Computed values

Co₅Mn₂GeB₂ (space group P4/mbm, No. 127) by r2SCAN meta-GGA → 3d-projected local density of states at the Fermi level per eV per manganese atom 0.31, 3d-projected local density of states at the Fermi level per eV per cobalt atom 0.60, 4s-projected local density of states at the Fermi level per eV per germanium atom 0.020, 4p-projected local density of states at the Fermi level per eV per germanium atom 0.20, 2p-projected local density of states at the Fermi level per eV per boron atom 0.13
TeO₂(100) (P4₁2₁2) on ScTaO₄(010) (P2/c) by r2SCAN+rVV10 → interfacial work of separation 0.564 J m-2, shortest interatomic distance across the interface 2.13 Å, interface dipole Δ -0.428 eV
La2MnNiGe4 (space group Amm2) by r2SCAN meta-GGA → largest sphere-integrated spin magnetic moment 3.49 Bohr magnetons
Hf2VPt9 (space group P4/mmm) by r2SCAN meta-GGA → Pt–Pt nearest-neighbor distance 2.77 Å, closest V–Pt contact distance 2.77 Å, closest Hf–Pt contact distance 2.81 Å
NpCe₃Rb₃S₈ (space group R3̄m, No. 166) by r2SCAN+rVV10 → convex hull distance ΔE_hull 18 meV atom⁻¹, cohesive energy per atom 5.07 eV/atom, crystallographic density D_x 4.18 g cm⁻³, formation energy with SOC -2.053 eV/atom
Be4HfO6 (space group I-42m) by r2SCAN meta-GGA → volume 8.0 Å³ per atom
MoNb₅Sb₂ (space group P4̄m2, No. 115) by r2SCAN meta-GGA → closest Nb–Mo contact distance 2.62 Å, Nb–Nb nearest-neighbor distance 2.62 Å, closest Nb–Sb contact distance 2.93 Å
Cs2RbF3 (space group I4/mmm) by r2SCAN meta-GGA → closest Rb–F contact distance 2.81 Å, closest Cs–F contact distance 2.92 Å
BaSn (space group Cmcm) by HSE06 with spin–orbit coupling → intrinsic σ/τ along c at room temperature 100 ×10¹⁸ per Ω m s, intrinsic σ/τ along c at 600 K 100 ×10¹⁸ per Ω m s, intrinsic σ/τ along c at 900 K 110 ×10¹⁸ per Ω m s
NiRuCo₆ (space group Pmm2, No. 25) by MACE-MPA-0 (machine-learned potential) → bulk modulus B 211 GPa
AuCo₄Zr (space group F4̄3m, No. 216), neutral cobalt antisite on the gold site, 24-atom cell, chemical potentials of the pure elements by HSE06 hybrid DFT (remark: doubtful: it includes the strain energy of another functional's geometry) → formation energy 0.64 eV
Ir₂MgO₆ (space group P4₂/mnm, No. 136) by r2SCAN meta-GGA → real part ε_1 of the complex permittivity for 633 nm light -0.37, imaginary relative permittivity (2nk) at 633 nm 4.2
PtTe (space group R-3m) by r2SCAN+rVV10 (remark: without LO-TO splitting) → highest phonon wavenumber at q = 0 (without LO–TO splitting) 178 cm-1; vs measured: PtTe (R-3m): highest zone-centre phonon 185.1 cm⁻¹ (film, Raman)
HfLi₂Sr₂Se₅ (space group C2/m, No. 12) by r2SCAN meta-GGA → volume 24.5 Å³ per atom
BaCaPdGa (space group R3m) by r2SCAN+rVV10 → single-layer total magnetization 0.60 μB per formula unit, monolayer thickness t (top to bottom atomic plane) 3.80 Å, layer strain upon isolation from the bulk 0.9 %, interlayer distance in the bulk crystal 7.73 Å, distance of closest approach between atoms of different layers 4.55 Å
EuSO₄Cl (space group P2₁/c, No. 14) by r2SCAN meta-GGA → formation energy from the elements -2.15 eV/atom